Simulation summary

Within r2SCAN, B1 Fe4 Lu1 (space group P6/mmm, #191) is found to have a bulk modulus of 161 GPa.
Within r2SCAN, Mg12 Pr1 (space group I4/mmm, #139) is found to have a bulk modulus of 41 GPa.
Within r2SCAN, Nb2 Ru1 Ta2 (space group R-3m, #166) is found to have a bulk modulus of 221 GPa.
Within r2SCAN, Rh1 Ru3 Y4 (space group P4/mmm, #123) is found to have a bulk modulus of 119 GPa.
H6 K2 Pd1 (space group Fm-3m, #225) was studied in PBEsol, where its bulk modulus equals 17 GPa.
Ba2La(CO3)3F (space group P21/m) was studied in r2SCAN, where its bulk modulus equals 71 GPa.
Within PBEsol, Cd2 Cl7 Rb3 (space group I4/mmm, #139) is found to have a bulk modulus of 25 GPa.
Within HISS, Ti3SbO2 (space group P-3m1) is found to have a bulk modulus of 183 GPa.
Cu4 O2 P4 Y3 (space group I4/mmm, #139) was studied in r2SCAN, where its bulk modulus equals 106 GPa.
D03 Fe3Al was studied in PBE+D3, where its bulk modulus equals 189 GPa. Measurements on it find a bulk modulus of 147 GPa (sound velocities).
Cl7 Mn2 Rb3 (space group I4/mmm, #139) was studied in r2SCAN+U+rVV10, where its bulk modulus equals 29 GPa.
Within PET-MAD-S 1.6 (machine-learned potential), C2 Nb1 Ta1 (space group P-3m1, #164) is found to have a bulk modulus of 244 GPa.
Within MEAM (force field), Cu4 Ni5 (space group I4/mmm, #139) is found to have a bulk modulus of 167 GPa.
As2 Ca1 Ni5 (space group Immm, #71) was studied in r2SCAN, where its bulk modulus equals 136 GPa.
Within r2SCAN, Sc4Co3Pt (space group R-3m) is found to have a bulk modulus of 113 GPa.
Within PET-MAD-S 1.6 (machine-learned potential), As1 Ge2 P1 Rb2 (space group P3m1, #156) is found to have a bulk modulus of 36 GPa.
Ag1 Ca1 La1 Te3 (space group P21/m, #11) was studied in r2SCAN+rVV10, where its bulk modulus equals 41 GPa.
Within r2SCAN, TaFeAs (space group F-43m) is found to have a bulk modulus of 213 GPa.
As2 O6 Pb1 (space group P-31m, #162) was studied in r2SCAN, where its bulk modulus equals 130 GPa.
Ga3 Os1 Tb1 (space group Pm-3m, #221) was studied in r2SCAN, where its bulk modulus equals 133 GPa.
Within r2SCAN+U, CrV2O6 (space group P42/mnm) is found to have a bulk modulus of 219 GPa.
Fe2AsP3 (space group Pm) was studied in r2SCAN, where its bulk modulus equals 177 GPa.
huntite-type YAl3(BO3)4 was studied in MS2, Reuss's bound, as under hydrostatic pressure, where its bulk modulus equals 193 GPa.
Within r2SCAN, Zr6P2O (space group C2/m) is found to have a bulk modulus of 147 GPa.
Sc2TiB4N (space group R-3m) was studied in r2SCAN, where its bulk modulus equals 220 GPa.
Sc5 Se4 (space group I4/m, #87) was studied in r2SCAN, where its bulk modulus equals 63 GPa.
Cs1 Cu1 O4 W1 (space group F-43m, #216) was studied in r2SCAN+U, where its bulk modulus equals 54 GPa.
Within r2SCAN+rVV10, Ga1 La4 Se1 Te2 (space group P2/m, #10) is found to have a bulk modulus of 59 GPa.
Within PBEsol, Ag1 Hf1 Li1 Zr1 (space group P4mm, #99) is found to have a bulk modulus of 55 GPa.
Within PBEsol, Ga2B4As3Sb3 (space group P3m1) is found to have a bulk modulus of 93 GPa.
clinopyroxene CaMgSi2O6 (at the r²SCAN equilibrium geometry) was studied in AFQMC, under hydrostatic pressure (remark: in a supercell of 20 atoms, carried to the infinite crystal by the RPA), where its bulk modulus equals 112 GPa. Experimentally, CaMgSi2O6 (C2/c) has a bulk modulus of 111.8 GPa (pyroxene, 300 K, isothermal).
Br4 Te1 Tl2 (space group I4/mmm, #139) was studied in r2SCAN+rVV10, where its bulk modulus equals 17 GPa.